Simulation summary

Task: estimate the r2SCAN result for Zr2Ag [P4/nmm].
Answer: plasma frequency 4.15 eV, rms Fermi velocity 3.66 ×10⁵ m/s, resistivity times mean free path 11.3 ×10⁻¹⁶ Ω m², lowest plasma frequency 3.35 eV, highest plasma frequency 4.50 eV and resistivity times mean free path along best axis 9.54 ×10⁻¹⁶ Ω m²

Task: estimate the r2SCAN result for Mo5C2 [C2/c].
Answer: plasma frequency 3.56 eV, rms Fermi velocity 3.22 ×10⁵ m/s, resistivity times mean free path 13.4 ×10⁻¹⁶ Ω m², lowest plasma frequency 3.12 eV, highest plasma frequency 3.85 eV and resistivity times mean free path along best axis 12.0 ×10⁻¹⁶ Ω m²

Task: estimate the r2SCAN result for LiBa2AlGe2 [Ibam].
Answer: plasma frequency 0.96 eV, rms Fermi velocity 3.71 ×10⁵ m/s, resistivity times mean free path 212 ×10⁻¹⁶ Ω m², lowest plasma frequency 0.54 eV, highest plasma frequency 1.15 eV and resistivity times mean free path along best axis 161 ×10⁻¹⁶ Ω m²

Task: estimate the r2SCAN result for Ru (ruthenium metal).
Answer: plasma frequency 8.99 eV, rms Fermi velocity 7.29 ×10⁵ m/s, resistivity times mean free path 4.59 ×10⁻¹⁶ Ω m², lowest plasma frequency 8.60 eV, highest plasma frequency 9.72 eV and resistivity times mean free path along best axis 3.83 ×10⁻¹⁶ Ω m²
Measurements on Ru (P63/mmc) find a product of resistivity and mean free path of 5.06 10⁻¹⁶ Ω m² (film, by Fuchs' model, Fuchs-Sondheimer fit of resistivity against thickness).

Task: estimate the r2SCAN result for LiBaAgAs2 [I-4m2].
Answer: plasma frequency 1.29 eV, rms Fermi velocity 3.64 ×10⁵ m/s, resistivity times mean free path 115 ×10⁻¹⁶ Ω m², lowest plasma frequency 1.22 eV, highest plasma frequency 1.41 eV and resistivity times mean free path along best axis 91.1 ×10⁻¹⁶ Ω m²

Q: What does r2SCAN give for La2PdPt4Ge3 [P-4m2]?
A: The plasma frequency is 4.17 eV, the rms Fermi velocity is 4.79 ×10⁵ m/s, the resistivity times mean free path is 14.6 ×10⁻¹⁶ Ω m², the lowest plasma frequency is 2.63 eV, the highest plasma frequency is 4.76 eV and the resistivity times mean free path along best axis is 11.2 ×10⁻¹⁶ Ω m².

Task: estimate the r2SCAN result for ScTiGa6 [P4/mmm].
Answer: plasma frequency 5.56 eV, rms Fermi velocity 7.49 ×10⁵ m/s, resistivity times mean free path 12.9 ×10⁻¹⁶ Ω m², lowest plasma frequency 5.41 eV, highest plasma frequency 5.85 eV and resistivity times mean free path along best axis 11.4 ×10⁻¹⁶ Ω m²

Task: estimate the r²SCAN+rVV10 result for RbCuTiTe2Se [P21/m].
Answer: plasma frequency 1.01 eV, rms Fermi velocity 2.69 ×10⁵ m/s, resistivity times mean free path 148 ×10⁻¹⁶ Ω m², lowest plasma frequency 0.10 eV, highest plasma frequency 1.59 eV and resistivity times mean free path along best axis 62.1 ×10⁻¹⁶ Ω m²

Q: What does r²SCAN+rVV10 give for In2GaBi2 [Ibam]?
A: The plasma frequency is 6.44 eV, the rms Fermi velocity is 9.42 ×10⁵ m/s, the resistivity times mean free path is 12.0 ×10⁻¹⁶ Ω m², the lowest plasma frequency is 5.18 eV, the highest plasma frequency is 7.55 eV and the resistivity times mean free path along best axis is 9.27 ×10⁻¹⁶ Ω m².

Task: estimate the r2SCAN result for Sc6PdSn2 [P-62m].
Answer: plasma frequency 2.94 eV, rms Fermi velocity 3.33 ×10⁵ m/s, resistivity times mean free path 21.1 ×10⁻¹⁶ Ω m², lowest plasma frequency 1.26 eV, highest plasma frequency 4.77 eV and resistivity times mean free path along best axis 8.45 ×10⁻¹⁶ Ω m²

Task: estimate the r2SCAN result for Sr2Pd3As5 [Ibam].
Answer: plasma frequency 2.70 eV, rms Fermi velocity 3.60 ×10⁵ m/s, resistivity times mean free path 27.0 ×10⁻¹⁶ Ω m², lowest plasma frequency 1.95 eV, highest plasma frequency 3.52 eV and resistivity times mean free path along best axis 16.8 ×10⁻¹⁶ Ω m²

Task: estimate the r2SCAN result for Sc3Pd12Bi [P4/mmm].
Answer: plasma frequency 3.08 eV, rms Fermi velocity 3.93 ×10⁵ m/s, resistivity times mean free path 23.9 ×10⁻¹⁶ Ω m², lowest plasma frequency 2.54 eV, highest plasma frequency 3.32 eV and resistivity times mean free path along best axis 21.7 ×10⁻¹⁶ Ω m²

Q: What does r2SCAN give for La2Co3RhAs4 [P-4m2]?
A: The plasma frequency is 2.41 eV, the rms Fermi velocity is 2.94 ×10⁵ m/s, the resistivity times mean free path is 28.6 ×10⁻¹⁶ Ω m², the lowest plasma frequency is 1.83 eV, the highest plasma frequency is 2.65 eV and the resistivity times mean free path along best axis is 24.3 ×10⁻¹⁶ Ω m².

Q: What does r2SCAN give for Y2In [Pnma]?
A: The plasma frequency is 1.57 eV, the rms Fermi velocity is 1.93 ×10⁵ m/s, the resistivity times mean free path is 42.6 ×10⁻¹⁶ Ω m², the lowest plasma frequency is 1.46 eV, the highest plasma frequency is 1.69 eV and the resistivity times mean free path along best axis is 35.7 ×10⁻¹⁶ Ω m².

Q: What does r2SCAN give for Sc3TiZn4 [P4/mmm]?
A: The plasma frequency is 3.25 eV, the rms Fermi velocity is 3.50 ×10⁵ m/s, the resistivity times mean free path is 17.6 ×10⁻¹⁶ Ω m², the lowest plasma frequency is 2.89 eV, the highest plasma frequency is 3.42 eV and the resistivity times mean free path along best axis is 16.4 ×10⁻¹⁶ Ω m².

Task: estimate the r2SCAN result for PdPtAgZn [P4mm].
Answer: plasma frequency 7.12 eV, rms Fermi velocity 10.2 ×10⁵ m/s, resistivity times mean free path 10.3 ×10⁻¹⁶ Ω m², lowest plasma frequency 7.00 eV, highest plasma frequency 7.35 eV and resistivity times mean free path along best axis 10.2 ×10⁻¹⁶ Ω m²